* Cs₂B₁₂Br₁₂ in R-3, no. 148: r2SCAN+rVV10 heat of formation -0.77 eV per atom
* RhZr₂ in P6₂22, no. 180: r²SCAN mass per unit volume 7.97 g/cm³, formation energy with respect to competing phases 13 meV/atom, crystal binding energy relative to isolated atoms 6.19 eV per atom, N(E_F) 0.98 per eV per atom
* NaClO₃ in R3m, no. 160: r²SCAN mass per unit volume 2.44 g/cm³, formation energy with respect to competing phases 172 meV/atom, crystal binding energy relative to isolated atoms 2.86 eV per atom; vs expt.: NaClO3 (cubic, P213): density 2.485 g/cm³ (single crystal, 298 K)
* Al₂TlPS₂ in P-4m2, no. 115: rev-vdW-DF2 mass per unit volume 4.36 g/cm³, formation energy with respect to competing phases 51 meV/atom
* IrMo₃ in P-6m2, no. 187: PET-OMat-S (machine-learned potential) volume 15.6 Å^3/atom
* Ga₆Y in Pm-3m, no. 221: PET-OMat-S (machine-learned potential) heat of formation 0.45 eV per atom
* antiperovskite Ca3NBi in Pm-3m: GGA-PBEsol volume 22.8 Å^3/atom; vs expt.: volume 23.36 Å³/atom (diffraction)
* NiPbO₃ in R3c, no. 161, start: HSE06: G0W0@HSE06 E_g (G0W0/HSE06) 1.37 eV, smallest same-spin direct gap from G0W0 on top of HSE06 1.46 eV, exchange splitting of the conduction band minimum from G0W0 on top of HSE06 0.00 eV, valence band edge spin splitting (HSE06+G0W0) 0.00 eV
* NiHPO₄·4H₂O in P1, no. 1: GGA-PBEsol mass per unit volume 2.51 g/cm³
* zinc blende AlP in F-43m, no. 216, biaxially strained by +1% in the (001) plane: PET-MAD-S 1.6 (machine-learned potential) elastic strain energy 1.583 meV/atom, half-trace of the in-plane stress tensor (compression negative) 1.214 GPa
* Mg(SO3F)2·4H2O in C2/m: r2SCAN+rVV10 volume 9.6 Å^3/atom
* fluorite-type Ga₂Au: r²SCAN volume 18.9 Å^3/atom; vs expt.: volume 18.57 Å³/atom (diffraction)
* anti-rutile Ti₂N, biaxially strained by +3.6% in the (001) plane: GGA-PBEsol c-axis resistivity scaling figure of merit (ρ_0λ) 8.051 10⁻¹⁶ Ω m², elastic strain energy 42.62 meV/atom, half-trace of the in-plane stress tensor (compression negative) 14.65 GPa
* TlOBr in R-3m, no. 166: r2SCAN+rVV10 electron effective mass 0.16 m_0
* ordered Ga₀.₅Al₀.₅GeTe in R3m, no. 160: DD-RSH-CAM with spin-orbit coupling computed E_gap 1.28 eV
* MnCs₂GeCl₆ in Amm2, no. 38: r2SCAN+rVV10 m*_DOS,e 0.85 m_0, smallest principal value of the conduction-band effective mass tensor 0.54 m_0, maximum directional electron effective mass 0.91 m_0, splitting between the lowest and next conduction bands at the conduction band minimum 0.09 eV, hole DOS mass 0.56 m_0, effective hole mass m_h* along the direction of smallest mass 0.22 m_0
* Co₃W₂Ta₂ in P6/mmm, no. 191: r²SCAN volume 13.8 Å^3/atom
* SrNa in Pm-3m: GGA-PBEsol mean density of states in a window of roughly ±0.2 eV centred on E_F 0.777 states/eV per atom, average Fermi velocity 6.045 10⁵ m/s, unscreened plasma energy averaged over polarisation directions 4.420 eV, bulk resistivity × MFP, directional mean 16.74 10⁻¹⁶ Ω m²
* TaBO₄ in I4₁/amd, no. 141: r2SCAN+rVV10 mass per unit volume 8.05 g/cm³, formation energy with respect to competing phases -89 meV/atom, crystal binding energy relative to isolated atoms 7.33 eV per atom; vs expt.: density 7.86 g/cm³ (behierite)
* Zn₂P₂Se₆ in R-3, no. 148: HSE06+D3 computed E_gap 2.37 eV
* antifluorite Li₂Se: GW (G0W0@PBE) computed E_g^dir 5.152 eV
* ScCuAsCl in R3m, no. 160, freestanding sheet, thickness of 2 layers: LDA (remark: doubtful) cleavage energy E_cl 0.22 J m⁻²
* GeBr₂ in Pbcn, no. 60: r2SCAN, averaged at 300 K direction-averaged hole mass 0.54 m_0
* LiB in P6₃/mmc, no. 194: r2SCAN+rVV10 magnetic moment 0.00 Bohr magnetons per atom
* CaAuF5 in P-1: r²SCAN computed E_gap 2.97 eV
* GaMoB in I4₁/amd, no. 141: r²SCAN bulk modulus B 227 GPa
* SrHgP2S6 in P312: r2SCAN+rVV10 volume 24.9 Å^3/atom
* CoBr₂, freestanding sheet: r²SCAN cell length a 3.740 angstrom, nearest-neighbor distance averaged over all atoms 2.587 angstrom, geometric thickness (center to center of the outermost atoms) 2.852 angstrom, mean Co–neighbor distance (6 nearest neighbors) 2.587 angstrom
* SeS₂ in C2, no. 5, spin-restricted: GGA-PBE mass per unit volume 2.37 g/cm³, crystal binding energy relative to isolated atoms 2.86 eV per atom
* AlB2-type TiB2 in P6/mmm, +2.4% uniaxial strain along [1-100]: GGA-PBEsol mean transverse normal strain -0.315 %
* Li₂GeC₃Br₄ in P-3m1, no. 164: HSE computed E_gap 0.00 eV
* HfU₂ in P6/mmm, no. 191: r²SCAN largest atom-resolved magnetic moment 1.13 Bohr magnetons, magnetic polarization J 0.00 T, absolute DOS spin polarization at E_F 0.0 %, FM stabilisation energy against the most favourable competing order -7 meV per magnetic atom